DFT results

We ran r2SCAN+rVV10 on VCN₂F (space group Cmcm, orthorhombic) and found that its energy above the ground-state hull is 245 meV atom⁻¹, its atomization energy per atom is 5.66 eV atom⁻¹ and its crystallographic density Dx is 3.44 g cm⁻³. We ran r²SCAN on TaVWRu (space group F-43m) and found that its B0 is 264 GPa. We ran r²SCAN on FeSeS (space group P2/m, monoclinic) and found that its distance between the nearest iron and sulfur atoms is 2.26 Å and its distance between the nearest iron and selenium atoms is 2.32 Å. We ran r²SCAN on MoHgO₄ (space group C2/c, monoclinic) and found that its heat capacity per unit mass at constant volume and 298 K is 0.316 J g⁻¹ K⁻¹. When AlGaNi₄Mn₂ (space group P4/mmm, tetragonal) is calculated with r2SCAN with spin–orbit coupling, the spin magnetization is 1.17 T. When Ni₂PtMn (space group P4/mmm, tetragonal) is calculated with PBEsol, the formation enthalpy is -0.20 eV atom⁻¹. We ran HSE06 on TiTlLiF₆ (space group P312, trigonal) ((0001) in-plane biaxial strain of -1.5%) and found that its lattice parameter a is 5.196 Å, its unit-cell parameter c is 6.181 Å, its crystallographic density Dx is 4.288 g cm⁻³, its mean NN distance is 1.995 Å, its shortest Tl–X distance (X in the first shell) is 2.829 Å and its maximum first-shell bond length around thallium is 2.829 Å. When SnZn₂Se₄ (space group P4̄2m, tetragonal) is calculated with r2SCAN+rVV10 shifted to the HSE06 gap, the zero-frequency electronic refractive index is 2.68, the high-frequency dielectric constant ε∞ is 7.19, the index of refraction at 589 nm is 2.92, the static electronic birefringence is 0.056, the double refraction for 589 nm light is 0.134 and the lowest photon energy with direct absorption coefficient α_dir ≥ 1 μm⁻¹ is 1.52 eV. When PuRbF₆ (space group R3̄, rhombohedral) is calculated with r²SCAN, the m*_DOS (electrons) is 37 mₑ, the CB effective density of states at room temperature is 5.6e+21 per cm³, the splitting between the lowest CB and the next like-spin CB is 0.63 eV, the energy separation to the opposite-spin conduction band minimum is 0.33 eV, the mdh* is 33 mₑ and the effective density of states at the valence band edge at room temperature is 4.8e+21 per cm³. When P6/mmm NbAu2(11-20) on Pnnm FeP2(101) is calculated with r2SCAN+rVV10 with HSE06 band edges (remark: this method failed a lab check: a barrier's change between two metals on one substrate), the Ec − EF at the interface is 0.924 eV and the EF − Ev at the interface is 0.691 eV. When Ni₃Li₂O₆ (space group P1̄, triclinic) is calculated with HSE06, the calculated minimum vertical gap between the valence and conduction bands is 2.08 eV. When ordered Al₀.₅Ga₀.₅N (space group P3m1, trigonal) is calculated with GW (G₀W₀@LDA), the calculated lowest direct bandgap is 4.355 eV. When a vacancy of O next to a vacancy of O in wurtzite ZnO (space group P63mc) is calculated with PBE0, the (0/2+) level relative to the valence band maximum is 2.16 eV. We ran r2SCAN+rVV10 on V₃GdO₉ (space group C2/c, monoclinic) (remark: the magnetic order is undecided) and found that its maximum local magnetic moment is 6.85 Bohr magnetons, its spontaneous magnetization is 0.34 T and its lowest energy among non-FM spin configurations, referenced to FM is 0.0 meV per magnetic atom. When K4CuV5O15Cl (space group P4) is calculated with r²SCAN, the effective density of states at the valence band edge at room temperature is 2.1e+20 per cm³, the energy offset ΔE to the next same-spin valence band is 1.33 eV and the splitting between the highest spin-up and highest spin-down valence states is 0.50 eV. When K2PuNb3O12 (space group R-3m) is calculated with r2SCAN shifted to the HSE06 gap, the zero-frequency electronic refractive index is 2.19, the high-frequency dielectric constant ε∞ is 4.81, the index of refraction at 589 nm is 2.35, the static electronic birefringence is 0.030, the double refraction for 589 nm light is 0.014 and the lowest photon energy with direct absorption coefficient α_dir ≥ 1 μm⁻¹ is 2.84 eV. We ran revTPSS on NiB (space group Pnma, orthorhombic) and found that its formation enthalpy is -0.29 eV atom⁻¹. In the lab, NiB (Cmcm) shows a formation enthalpy of -46 kJ/mol (quoted from thermochemical reference data). We ran r2SCAN+rVV10 shifted to the HSE06 gap on MgGeTe₂ (space group R3̄m, rhombohedral) and found that its calculated blueshift of the absorption onset from the bandgap is 1.24 eV, its lowest photon energy with direct absorption coefficient α_dir ≥ 10 μm⁻¹ is 1.98 eV, its direct optical absorption coefficient α at λ = 589 nm is 17 per μm and its ideal solar cell efficiency for a 0.5 μm thick absorber with direct absorption only is 5.5 %. We ran r²SCAN on CoCu₂GeSe₄ (space group Pmn2₁, orthorhombic) and found that its average volume per atom is 21.4 Å³/atom. When Ga on As's site next to a vacancy of As in zinc-blende GaAs (space group F-43m) is calculated with HSE06 (remark: Ga_As–v_As(-3) can rearrange into a lower defect; Ga_As–v_As can rearrange into a lower defect; v_As can rearrange into a lower defect), the binding energy (Fermi energy at the conduction band edge, positive = bound) is 0.08 eV. When Ga₂CoHf (space group Cmcm, orthorhombic) is calculated with SevenNet-0 (machine-learned potential), the formation enthalpy is -0.48 eV atom⁻¹. When CuCs₂I₂Br₄ (space group I4/mmm, tetragonal) is calculated with r2SCAN+rVV10, the Bader volume averaged over Cs sites is 38.7 Å^3, the Bader volume averaged over Cu sites is 12.4 Å^3, the Bader volume averaged over I sites is 41.7 Å^3 and the Bader volume averaged over Br sites is 36.4 Å^3. When SnTi (space group P6₃/mmc, hexagonal) (in the TiGe lattice) is calculated with HISS, the lowest q = 0 optical phonon frequency ν_opt (minus sign if imaginary) is 168.7 1/cm. When BaPd2AsP (space group I4/mmm) is calculated with r²SCAN, the CIELAB lightness is 69, the redness (a*) is -1, the CIE b* is 7 and the C* is 7.